DFT results

melt-quenched amorphous silicon scandium lanthanum oxide (Sc/(Si+Sc+La) = 0.2, La/(Si+Sc+La) = 0.09) / r²SCAN (remark: a learned potential made the glass) / energy of formation (E_form): -3.116 eV per atom
La6Co2Zn (space group Immm) / r²SCAN / shortest Co–Co distance: 2.42 Å / d_NN(La–Co): 2.50 Å / d_NN(Co–Zn): 2.77 Å / d_NN(La–Zn): 3.12 Å
BaTiAs2 (space group P63/mmc), +3.6% biaxial strain in the (0001) plane / r²SCAN / lattice constant a: 4.107 Å / cell length c: 14.09 Å / ρ_calc: 5.409 g/cm^3 / mean nearest-neighbour distance: 2.840 Å / shortest As–X distance (X in the first shell): 2.703 Å / longest As–X distance (X = first-shell neighbor): 2.703 Å
YMg2Rh (space group Cmcm) / r²SCAN / CIE 1976 lightness: 79 / a* value: 0.00 / b* coordinate in CIELAB colour space: 3 / chroma in the CIE L*a*b* colour space: 3
Nb₂MoNi (space group P4/mmm) / LDA / N(E) within ~0.2 eV of E_F: 1.003 states/eV per atom / Fermi velocity averaged over the Fermi surface: 3.134 10⁵ m/s
Pbam Ru5Si3(110) on Fm-3m Li2Te(111) / r2SCAN+rVV10 / minimum atom–atom distance between film and substrate: 2.47 Å / interface dipole Δ: 2.14 eV
beta-Nb₂C (space group P-31m) / r²SCAN / density of states at the Fermi energy: 0.37 per eV per atom
Sr₂RuPtIn₄ (space group Amm2) / r²SCAN / strontium 4d density of states at the Fermi energy per eV per strontium atom: 0.35 / ruthenium 4d density of states at the Fermi energy per eV per ruthenium atom: 1.24 / platinum 5d density of states at the Fermi energy per eV per platinum atom: 0.15 / indium 5s density of states at the Fermi energy per eV per indium atom: 0.053 / indium 5p density of states at the Fermi energy per eV per indium atom: 0.46
V₃CuAg (space group Cmcm) / LDA / N(E) within ~0.4 eV of E_F: 0.837 states/eV per atom
SrAg₂Te₂ (space group P-3m1) / PBEsol (remark: doubtful) / ε_s: 14.7
Mn₂CuGa (space group P4/mmm) / r²SCAN / lowest energy among non-FM spin configurations, referenced to FM: -18 meV per magnetic atom
infinite-layer SrCuO₂, T = 300 K / r²SCAN / a-axis phonon thermal conductivity κ_ph: 12 W/mK / lattice contribution to the b-axis thermal conductivity: 12 W/mK / κ_L,c: 6.2 W/mK
amorphous Hf58Al17Sc15Mg10 oxide / r2SCAN+rVV10 (remark: a learned potential made the glass) / volumetric mass density: 7.352 g/cm^3 / modulus of elasticity: 142.906 GPa / average number of nearest neighbors per cation: 5.816 / mean bond length ⟨d⟩: 2.059 Å / formation energy relative to the pure elements: -3.595 eV per atom
SiTeSe (space group I4₁/acd) / r2SCAN+rVV10 / calculated minimum direct energy gap: 1.82 eV
CsOsP (space group P4/nmm) / HSE06 / calculated bandgap energy: 0.00 eV
CoP2 (space group P21/c) / HSE06+SOC / ratio of electrical conductivity to relaxation time along the highest-conductivity axis at 600 K without doping: 0.014 ×10¹⁸ per Ω m s / ratio of electrical conductivity to relaxation time along the highest-conductivity axis at 900 K without doping: 0.33 ×10¹⁸ per Ω m s / second-highest principal conductivity over scattering time at 600 K without doping: 0.0074 ×10¹⁸ per Ω m s / second-highest principal conductivity over scattering time at 900 K without doping: 0.20 ×10¹⁸ per Ω m s / electrical conductivity divided by relaxation time (undoped, third-best conducting axis, 600 K): 0.0045 ×10¹⁸ per Ω m s / electrical conductivity divided by relaxation time (undoped, third-best conducting axis, 900 K): 0.12 ×10¹⁸ per Ω m s
Ba₁₂Ag₆In (space group Im-3) / r²SCAN / average Bader charge of Ba: 0.88 e / average Bader charge of Ag: -1.25 e / average Bader charge of In: -2.26 e
Ti8NbVCo2 (space group I4/mmm), +3% biaxial strain in the (001) plane / PBEsol / lattice constant a: 4.439 Å / cell length c: 18.56 Å / ρ_calc: 5.855 g/cm^3 / mean nearest-neighbour distance: 2.652 Å / shortest Co–X distance (X in the first shell): 2.601 Å / longest Co–X distance (X = first-shell neighbor): 2.629 Å
Mg₃Au₂Ga (space group P4/mmm) / r²SCAN / gold 5d density of states at the Fermi energy per eV per gold atom: 0.047 / gallium 4s density of states at the Fermi energy per eV per gallium atom: 0.090 / gallium 4p density of states at the Fermi energy per eV per gallium atom: 0.41
scheelite-type HoCrO₄ / r2SCAN+U shifted to the HSE06 gap / RI (long-wavelength limit): 2.22 / high-frequency dielectric constant ε_∞: 4.91 / n at 589 nm: 2.33 / optical anisotropy Δn in the long-wavelength limit: 0.110 / double refraction for 589 nm light: 0.132 / absorption threshold for vertical transitions at α = 1 μm⁻¹: 2.63 eV
Cd3Zn2Se2Te3 (space group R3m) / HSE06 / lowest optical-branch frequency at the BZ center (negative for an imaginary mode): 25.10 cm-1
ZnTiPt₆ (space group P4/mmm) / HSE06 (remark: without LO-TO splitting) / ω_max(Γ): 241 cm-1
Ca₄SnBiH (space group Cmcm) / r2SCAN+rVV10 / convex hull distance ΔE_hull: 17 meV atom⁻¹ / cohesion energy: 3.33 eV per atom / ρ_calc: 4.26 g/cm^3 / ΔH_f (incl. SOC): -0.858 eV per atom
Ag2Ga3 (space group P-3m1) / r²SCAN / σ_abs/V for a small spherical nanoparticle in water at λ = 400–700 nm: 11 μm²/μm³ / σ_abs/V for a small spherical nanoparticle in water at λ = 700–1350 nm: 2.2 μm²/μm³
NdRh₃B₂ (space group P6/mmm) / r²SCAN / V/N: 13.4 Å3/atom; vs measured: volume 13.33 Å³/atom (diffraction)
SrPtAuIn (space group R3m) / r2SCAN+SOC / formation energy from the elements: -0.70 eV per atom
CsAgPaTe4 (space group P21/m) / r2SCAN+rVV10 / E_F-referenced center of mass of the occupied Pa 5f partial DOS: -1.53 eV / n(Te 5s) per atom summed over filled states: 1.8 / E_F-referenced center of mass of the occupied Te 5s partial DOS: -11.26 eV / n(Te 5p) per atom summed over filled states: 4.4 / E_F-referenced center of mass of the occupied Te 5p partial DOS: -2.72 eV
Al (100) on a MgGeP₂ (110) substrate / r2SCAN+rVV10 (remark: this method failed a lab check: work of separation) / work of interfacial separation: 1.21 J/m2
Tl₂PbGe₂Te₄ (space group C2/m) / r²SCAN / V/N: 32.5 Å3/atom
RbCuMnCl₅ (space group C2/c) / r2SCAN+U+rVV10 / V/N: 25.4 Å3/atom
Cs₂Ge₃I₈ (space group C2/m) / r2SCAN+rVV10 / calculated bandgap energy: 2.62 eV
MgPd4Zn (space group C2/m) / r²SCAN / stiffness coefficient c44: 60.3 GPa / stiffness coefficient c55: 65.6 GPa / stiffness coefficient c66: 81.9 GPa / stiffness coefficient c15: -30.2 GPa / stiffness coefficient c25: 9.5 GPa / stiffness coefficient c35: 23.7 GPa